- H5As3O10 in P-1, No. 2: r2SCAN+rVV10 energy of formation -1.2 eV/atom; vs expt.: (As2O5)3(H2O)5 (phase not stated): formation enthalpy -4248.4 kJ/mol (298 K)
- CeTi2O6 in C2/c, No. 15: r2SCAN energy of formation -3.4 eV/atom; vs expt.: CeTi2O6 (C2/m): formation enthalpy -2949 kJ/mol (298 K, oxide melt drop solution calorimetry)
- Sc3MgHf in P21/m, No. 11: r2SCAN energy of formation 0.0 eV/atom
- Rb3Mn2InCl9 in P-3m1, No. 164: r2SCAN+U+rVV10 energy of formation -1.8 eV/atom
- Sc2Hf2O5Se2 in I4/mmm: MACE-MPA-0 (machine-learned potential) energy of formation -3.0 eV/atom
- YIn2AlN4 in Pmm2, No. 25: RPA@r2SCAN energy of formation -0.7 eV/atom
- V2Cr13 in P-1, No. 2: r2SCAN energy of formation 0.0 eV/atom
- MgK2SiTeSe3 in Cm, No. 8: PBEsol+SOC (remark: doubtful: it includes the strain energy of another functional's geometry) energy of formation -0.9 eV/atom
- Ni2CoSb in P4/mmm, No. 123: r2SCAN energy of formation 0.0 eV/atom
- orthorhombic Y2W3O12: HSE06 energy of formation -2.7 eV/atom; vs expt.: formation enthalpy -4740 kJ/mol
- Nb3Rh2Ir in P4/mmm, No. 123: r2SCAN energy of formation -0.5 eV/atom
- C21H19P in P1, No. 1: r2SCAN+rVV10 energy of formation 0.0 eV/atom
- Al2(SeO4)3 in Pbcn, No. 60: r2SCAN energy of formation -1.4 eV/atom; vs expt.: Al2(SeO4)3 (phase not stated): formation enthalpy -2561.7 kJ/mol (298.15 K, crystallinity not checked, solution calorimetry)
- AgCuZnSnSe4 in I-4: LAK (remark: doubtful: it includes the strain energy of another functional's geometry) energy of formation -0.5 eV/atom
- CuInTe2 in I-42d, No. 122: HSE06 energy of formation -0.4 eV/atom; vs expt.: formation enthalpy -107.1 kJ/mol
- Ba2LaCu2NbO8 in Ima2, No. 46: r2SCAN+U energy of formation -2.7 eV/atom
- C10H8F6N8O in Cc, No. 9: r2SCAN+rVV10 energy of formation -0.5 eV/atom
- Ca2Pt2Al3 in C2/m, No. 12: r2SCAN energy of formation -1.0 eV/atom
- MgCdPt3Si in R3m: r2SCAN+D3(BJ) energy of formation -0.7 eV/atom
- MnAl2Si in P21/c, No. 14: r2SCAN energy of formation -0.2 eV/atom
- Ba2PtGa3 in Fmmm: r2SCAN energy of formation -0.7 eV/atom
- Ru2VGa in P4/mmm, No. 123: r2SCAN energy of formation -0.5 eV/atom
- Sb5Te4 in P-3m1, No. 164: r2SCAN+D4 energy of formation 0.0 eV/atom
- Rb2PbSe2O8 in R-3m, No. 166: HSE06 energy of formation -1.2 eV/atom